Ba₃Bi₂O₈ (R-3m, #166) / hybrid DFT (HSE06) / calculated minimum direct band gap 2.93 eV
LiFeMoO4Cl (P21/m) / hybrid DFT (HSE06) / calculated minimum direct band gap 2.94 eV / mass per unit volume 3.47 g/cm3 / decomposition energy ΔE_d (compound minus competing phases) -15 meV atom⁻¹
SrAl₂(P₂O₇)₂ (P-1, #2) / GW (G₀W₀@r2SCAN) / calculated minimum direct band gap 9.00 eV / quasiparticle weight at the valence band maximum 0.82 / quasiparticle renormalization factor Z at the CBM 0.88 / calculated electronic band gap E_g with SOC included 8.97 eV / calculated minimum direct band gap with spin-orbit coupling 9.00 eV
Mn₅OF₁₁ (P1, #1) / hybrid DFT (HSE06) / calculated minimum direct band gap 1.61 eV
HgIn₂I₈ (C2/m, #12) / r2SCAN+rVV10 / calculated minimum direct band gap 1.62 eV / calculated electronic band gap E_g with SOC included 1.39 eV
CdZnSn₂As₄ (I-4, #82) / hybrid DFT (HSE06) / calculated minimum direct band gap 0.51 eV / calculated electronic band gap E_g with SOC included 0.39 eV / calculated minimum direct band gap with spin-orbit coupling 0.39 eV
BiScO₄ (P2/c, #13) / DFT (r2SCAN) / calculated minimum direct band gap 1.61 eV / calculated electronic band gap E_g with SOC included 1.60 eV
GeSiB₂As₄O₁₃ (P2₁, #4) / hybrid DFT (HSE06) / calculated minimum direct band gap 5.92 eV / calculated electronic band gap E_g with SOC included 5.81 eV / mass per unit volume 2.88 g/cm3 / decomposition energy ΔE_d (compound minus competing phases) 33 meV atom⁻¹
C₂H₅BrN₆PbS (P2₁/c, #14) / hybrid DFT (HSE06) / calculated minimum direct band gap 4.07 eV / calculated electronic band gap E_g with SOC included 3.70 eV / calculated minimum direct band gap with spin-orbit coupling 3.72 eV
CuCrO2 (P63/mmc) / hybrid DFT (HSE06) / calculated minimum direct band gap 3.48 eV [lab value: CuCrO2 (R-3m): smallest direct gap 3.24 eV (powder, 295 K, diffuse reflectance)]
C₈H₁₂Cl₂CuN₆ (P2₁/c, #14) / hybrid DFT (HSE06) / calculated minimum direct band gap 4.08 eV
NaFeSe₂ (C2/c, #15) / hybrid DFT (HSE06) / calculated minimum direct band gap 2.30 eV
Cd₂SeS (I-42d, #122) / hybrid DFT (HSE06) / calculated minimum direct band gap 1.75 eV / calculated electronic band gap E_g with SOC included 1.68 eV
Rb₂CrBrCl₃ (Aea2, #41) / hybrid DFT (HSE06) / calculated minimum direct band gap 2.92 eV
CsPr(CO₃)₂ (P-1, #2) / DFT (r2SCAN) (remark: 4f levels left out) / calculated minimum direct band gap 5.27 eV
maricite-type NaFePO₄ / hybrid DFT (HSE06) / calculated minimum direct band gap 4.22 eV
Ac₂ONF (P3m1, #156) / DFT (r2SCAN) / calculated minimum direct band gap 2.84 eV / calculated electronic band gap E_g with SOC included 2.10 eV
AuTeI (P2₁/c, #14), r2SCAN+rVV10 optimized structure / QSGW with the vertex / calculated minimum direct band gap 1.61 eV [lab value: optical gap 0.9 eV (approximate value, spectral reflectance)]
BaAsO₃ (P1, #1) / hybrid DFT (HSE06) / calculated minimum direct band gap 5.13 eV / calculated electronic band gap E_g with SOC included 4.92 eV
HgGaO₂ (C2/m, #12) / r2SCANh / calculated minimum direct band gap 3.00 eV / calculated electronic band gap E_g with SOC included 2.00 eV / mass per unit volume 8.16 g/cm3 / decomposition energy ΔE_d (compound minus competing phases) 41 meV atom⁻¹
Ra₂PoF₂ (I4/mmm, #139) / hybrid DFT (HSE06) / calculated minimum direct band gap 2.60 eV / calculated electronic band gap E_g with SOC included 1.83 eV / calculated minimum direct band gap with spin-orbit coupling 1.83 eV
CsGa2P5O16 (Pc) / hybrid DFT (HSE06) / calculated minimum direct band gap 6.72 eV / calculated electronic band gap E_g with SOC included 6.72 eV
Na(H₃PO₄)(HSO₄) (P2₁, #4) / hybrid DFT (HSE06) / calculated minimum direct band gap 7.85 eV / calculated electronic band gap E_g with SOC included 7.85 eV
Ra₄Cu₂Sc₂O₉ (Fmmm, #69) / r2SCAN+U / calculated minimum direct band gap 1.08 eV / calculated electronic band gap E_g with SOC included 1.00 eV